YAg(CO$_3$)$_2$ [No. 15], holes / r2SCAN+SOC (remark: The holes are so heavy that they may hop rather than move in bands, which the calculation assumes) / Seebeck coefficient (1e+18 cm⁻³ doping, 600 K): 837 uV/K / Seebeck coefficient (1e+19 cm⁻³ doping, 600 K): 638 uV/K / Seebeck coefficient (1e+20 cm⁻³ doping, 600 K): 440 uV/K / Seebeck coefficient (1e+21 cm⁻³ doping, 600 K): 239 uV/K
Au2InSn [P-3m1], 2 + 2 superlattice / r²SCAN (remark: doubtful: differences from other cells or methods may come from unequal k-meshes, smearings or other settings) / bulk modulus B: 87 GPa
ScTa$_5$C$_5$ [No. 12] / r²SCAN / average Bader charge of Sc: 1.70 e / average Bader charge of Ta: 1.65 e / average Bader charge of C: -1.99 e
Hf$_2$TaC$_2$N [No. 71] / r²SCAN / total magnetic moment per atom: 0.00 μB/atom
AlSiP [No. 156] / r²SCAN / energy offset between the first and second valence bands: 0.00 eV
HfPN$_3$ [No. 15], at 300 K / r²SCAN / κ$_{lat}$ (a axis): 7.7 W/(m·K) / lattice thermal conductivity along [010]: 6.7 W/(m·K) / κ$_L$,c: 11 W/(m·K)
Y$_7$AgS$_5$ [No. 63] / r²SCAN / enthalpy of formation: -1.82 eV/atom
ScZr2TiBi2 [I4mm] / r²SCAN / plasma frequency ω$_p$: 2.30 eV / RMS Fermi velocity: 2.40 ×10⁵ m/s / bulk resistivity × electron mean free path: 24.7 ×10⁻¹⁶ Ω m² / ħω_p,min: 1.26 eV / largest principal value of ω$_p$: 2.67 eV / ρλ along the most favorable axis: 18.6 ×10⁻¹⁶ Ω m²
MgBeZn2S4 [R3m] / r²SCAN (remark: without LO-TO splitting) / maximum zone-center phonon frequency (no LO-TO splitting): 602 cm^-1
Na$_2$GaBO$_4$ [No. 82] / PBEsol / hole conductivity effective mass (directional harmonic mean): 2.686 mₑ / isotropic shear modulus μ (Hill approximation): 48.88 GPa / modulus of elasticity (Hill average): 126.5 GPa / stiffness matrix element C11: 214.7 GPa / stiffness matrix element C12: 47.86 GPa
Mn$_6$NiRh [No. 123] / r²SCAN / ⟨V$_{Bader}$⟩(Mn): 12.4 Å3 / ⟨V$_{Bader}$⟩(Ni): 14.5 Å3 / ⟨V$_{Bader}$⟩(Rh): 18.8 Å3
L12 TiPd$_3$, -1.5% biaxial strain in the (111) plane / PBEsol / atomic volume: 14.2 Å3/atom [experiment: unstrained TiPd3 (Pm-3m): volume 13.94 Å³/atom (diffraction)]
Ti$_3$In, film, in (001) orientation,, about 10 Å thick ({10-10} on the underlying hexagonal axes), with Tl for the outermost In / HSE06 / calculated VBM–CBM gap: 0.00 eV
ordered Ga$_{0.4}$Al$_{0.6}$N [No. 44] / r²SCAN / min. optical phonon freq. at Γ (imag. as negative): 143.8 cm^-1 / average lattice thermal conductivity at room temperature: 103.2 W/(m·K) / isotopically pure lattice thermal conductivity κ$_{pure}$ at room temperature, averaged over x, y and z: 108.6 W/(m·K)
stibnite Sb$_2$S$_3$ [No. 62], -1.5% uniaxial strain along [001] / r2SCAN+D3(BJ) / calculated VBM–CBM gap: 1.44 eV [experiment: unstrained Sb2S3 (orthorhombic, Pnma): band gap 1.7 eV (300 K)]
ordered Ba$_{0.5}$Sr$_{0.5}$Hf$_{0.5}$Zr$_{0.5}$O$_3$ [No. 216] / r2SCAN shifted to the HSE06 gap / direct optical absorption onset E$_{onset}$ at 10 μm⁻¹: 5.84 eV / direct contribution to the absorption coefficient at 589 nm: 0.00 per μm / photovoltaic efficiency limit of a 0.5 μm film from direct optical transitions: 0.0 %
V$_2$WO$_8$ [No. 8], H interstitial defect (H$_{i}$) / r2SCAN with HSE06 band edges (remark: further charges may be stable) / ZPL for capture of a valence-band hole (initial charge state 0): 2.44 eV / relaxation energy E$_{rel}$ (hole capture, initial charge 0): 0.59 eV / average phonon energy for hole capture in charge state 0: 81 meV / lower bound on the Huang–Rhys factor S for hole capture in charge state 0: 7.3 / classical barrier for nonradiative hole capture in charge state 0: 1.44 eV / PL band maximum ħω_max for radiative capture of a VBM hole in charge state 0: 1.85 eV
monoclinic MoTe$_2$ (001)/cubic RuAl (111) / r2SCAN+rVV10 / separation work: 1.99 J/m² / minimum atom–atom distance between film and substrate: 2.52 angstrom / Φ(MoTe$_2$) − Φ(RuAl): 0.05 eV
cubic TaN (100)/cubic SrTl (100) / r2SCAN+rVV10 / separation work: 1.55 J/m² / minimum atom–atom distance between film and substrate: 2.62 angstrom / Φ(TaN) − Φ(SrTl): -1.03 eV
C$_{10}$H$_8$Br$_4$CdN$_2$ [No. 14] / r2SCAN+rVV10 / atomic volume: 13.6 Å3/atom
IrPt$_2$Si$_4$ [No. 12], on the lattice of IrPt2Ge4 / SOGGA / density of states within about 0.2 eV of the Fermi energy: 0.272 states/eV per atom
La$_3$SbO$_3$ [No. 12], Sb-on-O antisite defect (Sb$_{O}$), site 4i at 0.06 0 0.2, in the growth that favours it most / r2SCAN with HSE06 band edges (remark: further charges may be stable) / energy of formation for net charge 0 with the electron chemical potential at the VBM: 2.31 eV / energy of formation for net charge -1 with the electron chemical potential at the VBM: 2.32 eV
MnRh$_2$Zn$_6$ [No. 12] / r²SCAN / log-log slope of magnetic moment versus volume: 0.34 / incompressibility K: 131 GPa
Ca$_2$AlTaO$_6$ [No. 225] / DD-r2SCANH / calculated minimum vertical band gap: 6.275 eV
ZrPdCu [I4mm] / r²SCAN / D(E$_F$): 0.45 per eV per atom
Sr$_5$Sb$_3$ [No. 193] / r2SCAN+rVV10 / rms thermal displacement of Sr atoms parallel to c at 298 K: 0.163 angstrom / rms vibrational amplitude of strontium in a direction perpendicular to c at 298 K: 0.111 angstrom / rms thermal displacement of Sb atoms parallel to c at 298 K: 0.130 angstrom / rms vibrational amplitude of antimony in a direction perpendicular to c at 298 K: 0.092 angstrom
Al$_2$WO$_6$ [No. 136], holes / r2SCAN+SOC / Seebeck coefficient (1e+18 cm⁻³ doping, 600 K): 650 uV/K / Seebeck coefficient (1e+19 cm⁻³ doping, 600 K): 452 uV/K / Seebeck coefficient (1e+20 cm⁻³ doping, 600 K): 258 uV/K / Seebeck coefficient (1e+21 cm⁻³ doping, 600 K): 93 uV/K
Zr$_5$Rh$_6$In [No. 71] / r²SCAN / zz component of the In electric-field-gradient tensor in its principal axis system: -3.71 ×10²¹ V/m² / η$_Q$(In): 0.18 / modulus of the indium nuclear quadrupole coupling e²Qq/h: 69.3 MHz / position of the highest-frequency peak in the indium NQR spectrum: 11.5 MHz
AlB2-type MgB2 [P6/mmm] / r²SCAN / longitudinal sound speed c$_l$: 11.0 km/s / transverse sound velocity: 6.92 km/s / characteristic Debye temperature Θ: 1041 K [experiment: Debye temperature 920 K (calorimetric, effective value from 300 K specific heat)]
R-3m Bi4Te3(10-14) on R-3m Bi2Te2Se(0001) / r2SCAN+rVV10 / separation work: 0.288 J/m² / minimum atom–atom distance between film and substrate: 3.51 angstrom / potential step due to the interface dipole: -0.194 eV
TlY(SO$_4$)$_2$ [No. 164] / r²SCAN (remark: has imaginary modes; without LO-TO splitting) / maximum zone-center phonon frequency (no LO-TO splitting): 1281 cm^-1
Ag$_3$Zn [No. 12] / r²SCAN / nearest-neighbour bond length d(Ag–Zn): 2.75 angstrom